compound & space group & case & method & remark & result & experimental value \\
\hline
Bi1 O2 Tl1 & P4mm, No. 99 & - & HSE06 with spin-orbit coupling & - & conduction-band-edge spin splitting calculated with HSE06 23 meV; HSE06+SOC band gap 1.98 eV; VBM spin splitting (HSE06) 24 meV; coefficient of the k-linear term in the conduction-band-edge spin splitting calculated with HSE06 0.56 eV Å; direct–fundamental bandgap difference ΔE$_{g}$ in HSE06 with SOC 0.47 eV; valley splitting Δ$_{v}$ of the valence band edge at the HSE06 level 24 meV & - \\
PdAu2Bi & Pmmn & - & r²SCAN & - & elastic constant C$_{11}$ 158 GPa; elastic constant C$_{12}$ 103 GPa; elastic constant C$_{13}$ 102 GPa; elastic constant C$_{22}$ 171 GPa; elastic constant C$_{23}$ 96.8 GPa; elastic constant C$_{33}$ 103 GPa & - \\
Ca1 Pt2 Si1 & P6$_{2}$22, No. 180 & - & r²SCAN & - & electric field gradient (EFG) V$_{zz}$ at calcium nuclei 2.83 ×10²¹ V/m²; quadrupole asymmetry parameter for calcium 0.53; modulus of the calcium nuclear quadrupole coupling e²Qq/h 2.79 MHz; highest-frequency Ca NQR line 0.581 MHz; electric field gradient (EFG) V$_{zz}$ at silicon nuclei -4.78 ×10²¹ V/m²; quadrupole asymmetry parameter for silicon 0.59 & - \\
Cd2 Cs2 La1 S6 Sc1 & Amm2, No. 38 & 2/2 superlattice & r²SCAN & - & median energy of optical excitations 6.106 eV & - \\
Ni1 Sb1 Zn1 & F$\bar{4}$3m, No. 216 & - & PBEsol + SOC & - & phonon energy at which the cumulative resistivity at 77 K reaches 50% of its total 14 meV & - \\
C1 V2 & Pnma, No. 62 & - & r²SCAN & - & volume per atom 10.8 Å³/atom & C1 V2 (Pbcn): volume = 10.99 Å³/atom (diffraction) \\
rock salt HoN & - & hole carriers & r²SCAN + SOC & The undoped crystal's own electrons and holes change the coefficient by 10 μV/K or more up to 10¹⁹ per cm³ at 600 K and up to 10²⁰ at 900 K, and the second set's often at heavier doping and lower temperature too. Those values, of which some even have their sign reversed, hang on the gap, and on giving electrons and holes the same relaxation time. r2SCAN usually makes a gap too narrow. In the DFT code and without spin-orbit coupling, HSE06 gives these bands a gap of 0.89 eV & thermoelectric power (TEP) at 900 K with doping of 1e+18 per cubic centimetre -123 uV/K; thermoelectric power (TEP) at 900 K with doping of 1e+19 per cubic centimetre 72 uV/K; thermoelectric power (TEP) at 900 K with doping of 1e+20 per cubic centimetre 278 uV/K; thermoelectric power (TEP) at 900 K with doping of 1e+21 per cubic centimetre 151 uV/K & - \\
Ta2Nb5Ru & Pbam & - & r²SCAN & - & Ta–Ru nearest-neighbor distance 2.76 Å; Nb–Nb nearest-neighbor distance 2.81 Å & - \\
C$_{23}$H$_{12}$OS$_{2}$ & C2, No. 5 & - & r²SCAN+rVV10 shifted to the HSE06 gap & - & long-wavelength limit of the optical refractive index n$_{∞}$ 2.29; clamped-ion dielectric permittivity ε(∞) 5.25; n at 589 nm 2.61; long-wavelength refractive-index anisotropy 0.716; optical anisotropy Δn (589 nm) 1.696; direct optical absorption onset E$_{onset}$ at 1 μm⁻¹ 1.33 eV & - \\
Ni1 O4 S1 & Cmcm, No. 63 & - & LAK & - & volume per atom 10.9 Å³/atom & volume = 10.68 Å³/atom (diffraction) \\
Hf1 Nb1 Sb1 & Pmmn, No. 59 & - & r²SCAN & - & Drude plasma frequency 2.54 eV; rms electron group velocity at E$_{F}$ 3.68 ×10⁵ m/s; product of electrical resistivity ρ and carrier mean free path λ 30.7 ×10⁻¹⁶ Ω m²; minimum plasma frequency 2.02 eV; largest intraband plasma frequency 2.85 eV; ρλ along the most favorable axis 24.7 ×10⁻¹⁶ Ω m² & - \\
amorphous In55Ga17Zn17Si11 oxide & - & - & r²SCAN+rVV10 & a learned potential made the glass & electronic dielectric constant 4.00; static dielectric constant κ 13.9 & - \\
Ca5Bi3F & I4/mcm & F on Bi's site, site 8h at 0.34 0.84 0, in the growth that favours it most & r²SCAN+rVV10 with HSE06 band edges & further charges may be stable & defect formation energy of the +2 charge state for E$_{F}$ at the valence band edge 0.85 eV; defect formation energy of the 0 charge state for E$_{F}$ at the valence band edge 1.32 eV & - \\
Mg2Ni2Ge3 & C2/m & - & r²SCAN & - & shear modulus G 43.0 GPa; Young modulus 113 GPa; lateral contraction ratio ν 0.31; theoretical density 5.93 g/cm3; inverse volume compressibility 98.8 GPa; universal anisotropy 0.55 & - \\
ordered BaZnGe$_{0.5}$Si$_{0.5}$ & P$\bar{6}$m2, No. 187 & - & r²SCAN & - & ρλ along the worst axis 153 ×10⁻¹⁶ Ω m² & - \\
Au2 N1 Ni6 S1 & R$\bar{3}$m, No. 166 & - & r²SCAN & - & ⟨V$_{Bader}$⟩(Ni) 10.3 Å³; ⟨V$_{Bader}$⟩(Au) 19.9 Å³; ⟨V$_{Bader}$⟩(N) 7.6 Å³; ⟨V$_{Bader}$⟩(S) 12.9 Å³ & - \\
Bi1 Ce3 Rb4 S8 & R$\bar{3}$m, No. 166 & - & r²SCAN+rVV10 & - & formation energy from the elements -1.83 eV atom⁻¹ & - \\
As1 Cu1 O1 Pd1 & P4/nmm, No. 129 & - & r²SCAN & - & Cu–O nearest-neighbor distance 1.98 Å; Pd–As nearest-neighbor distance 2.46 Å & - \\
Au4 Y3 Zn2 & Amm2, No. 38 & - & r²SCAN & - & CIELAB lightness L* 80; color coordinate a* -9; colour coordinate b* 1; CIELAB chroma 9 & - \\
Al1 Eu1 F5 & Immm, No. 71 & - & r²SCAN & - & electric field gradient (EFG) V$_{zz}$ at europium nuclei 10.7 ×10²¹ V/m²; quadrupole asymmetry parameter for europium 0.77; modulus of the europium nuclear quadrupole coupling e²Qq/h 234 MHz; highest-frequency Eu NQR line 64.5 MHz; electric field gradient (EFG) V$_{zz}$ at aluminum nuclei -2.38 ×10²¹ V/m²; quadrupole asymmetry parameter for aluminum 0.92 & - \\
Rb & Fm-3m & - & r²SCAN & - & Drude plasma frequency 3.87 eV; rms electron group velocity at E$_{F}$ 8.08 ×10⁵ m/s; product of electrical resistivity ρ and carrier mean free path λ 26.5 ×10⁻¹⁶ Ω m² & Rb (Im-3m): plasma energy = 3.65 eV (from optical plasma edge, core polarisation neglected) \\
Mo1 Si1 & P4/nmm, No. 129 & - & r²SCAN & - & formation energy from the elements -0.37 eV atom⁻¹ & - \\
CsCl-type ZrZn & - & hole carriers & r²SCAN + SOC & The undoped crystal's own electrons and holes change the coefficient by 10 μV/K or more up to 10²¹ per cm³ at 300 K, up to 10²¹ at 600 K and up to 10²¹ at 900 K, and the second set's often at heavier doping and lower temperature too. Those values hang on the overlap, and on giving electrons and holes the same relaxation time. HSE06 gives these bands no gap & thermoelectric power (TEP) at 600 K with doping of 1e+18 per cubic centimetre 14 uV/K; thermoelectric power (TEP) at 600 K with doping of 1e+19 per cubic centimetre 14 uV/K; thermoelectric power (TEP) at 600 K with doping of 1e+20 per cubic centimetre 20 uV/K; thermoelectric power (TEP) at 600 K with doping of 1e+21 per cubic centimetre 51 uV/K & - \\
As2 U1 & P4/nmm, No. 129 & - & RPBE & - & spin moment of uranium 1.56 Bohr magnetons & ordered moment = 1.61 μB (for U) \\
As2 Pd2 Sr1 & I4/mmm, No. 139 & - & r²SCAN+rVV10 & - & energy cost of the most favourable interchange of two atoms of different species 1.87 eV & - \\
Al4 Cu1 Ir5 & P4/mmm, No. 123 & - & r²SCAN & - & Ir–Al nearest-neighbor distance 2.52 Å; Ir–Cu nearest-neighbor distance 2.60 Å & - \\
Ba3 F3 N1 & P2$_{1}$/m, No. 11 & vacant F site ($\mathrm{Va_{F}}$), atomic position 2e: 0.65, 0.25, 0.61 & r²SCAN with HSE06 band edges & further charges may be stable & unpaired electron number in the q = +1 state 0.00; unpaired electron number in the q = 0 state 1 & - \\
Cs2 Ga1 O4 Tl1 & I$\bar{4}$, No. 82 & - & r²SCAN & - & volume per atom 19.9 Å³/atom & - \\
Br6 Np1 Sn1 Tl1 & P$\bar{3}$1c, No. 163 & - & r²SCAN+rVV10 & - & formation energy from the elements -1.30 eV atom⁻¹ & - \\
Al1 Ge1 O3 & P$\bar{3}$1m, No. 162 & - & GGA-PBEsol & - & direction-averaged hole mass m$_{h}$ (harmonic mean) 0.644 m0; G$_{Hill}$ 70.95 GPa; Young's modulus (Voigt–Reuss–Hill average) 181.3 GPa; C$_{11}$ 310.3 GPa; C$_{12}$ 86.83 GPa & - \\
Ga6 O13 Sr4 & I$\bar{4}$3m, No. 217 & - & derived from HSE06, and from the study of self-trapping (r²SCAN, with the carrier's self-interaction removed), with any spin-orbit correction & - & computed E$_{g}$ (incl. any SOC shift) − STH level depth 2.39 eV & - \\
Ba3Sb2O & Pbam & - & HSE & - & computed E$_{g}$ (direct) 1.04 eV; computed band gap in the presence of spin-orbit coupling 0.89 eV; computed direct gap E$_{g}$,dir with spin-orbit coupling included 1.00 eV & - \\